Computed values

Within r2SCAN+rVV10, K₃LaCe₂Se₆ (C2/m, No. 12) is found to have a maximum spin moment within an atomic sphere of 1.01 μB.

Hg₃V₂O₆ (P-1, No. 2) was studied in QSGW with the vertex, where its Eg (QSGW with vertex corrections) equals 2.35 eV and its vertex-corrected QSGW direct band gap equals 2.84 eV.

KHg₅Br₁₁ (C2/m, No. 12) was studied in r2SCAN+rVV10, where its convex hull distance ΔE_hull equals 6 meV atom⁻¹, its cohesive energy per atom equals 1.94 eV atom⁻¹, its ρ_calc equals 6.01 g cm⁻³ and its formation energy with SOC equals -0.706 eV atom⁻¹.

Within r2SCAN with HSE06 band edges, the point defect S_{As} in PtSi₃As₂ (P1, No. 1) (Wyckoff position 1a at (0.94, 0.56, 0.59), chemical potentials most favourable to the defect) (remark: further charges may be stable) is found to have a defect formation enthalpy with the Fermi energy at midgap of 0.66 eV.

Measurements on Ba2BiTaO6 (R-3) find a band gap of 3.2 eV (film, 40 nm, optical absorption). rhombohedral double perovskite Ba₂BiTaO₆ (sheared by +1.2% between the [1-100] and [0001] axes) was studied in hybrid DFT (HSE06), where its theoretical VBM–CBM gap equals 3.56 eV.

MgAl₄As₄Se (R3m, No. 160) was studied in GW (G0W0@r2SCAN), where its theoretical lowest direct bandgap equals 2.842 eV.

MgCdHg₄Se₂Te₄ (C2, No. 5) was studied in evGW0@r2SCAN, where its theoretical lowest direct bandgap equals 2.471 eV.

I4/mmm WSi2(001) on Pm-3m Ca3SnO(100) was studied in r2SCAN+rVV10 (remark: this method failed a lab check: work of separation), where its interfacial work of separation equals 1.53 J/m^2.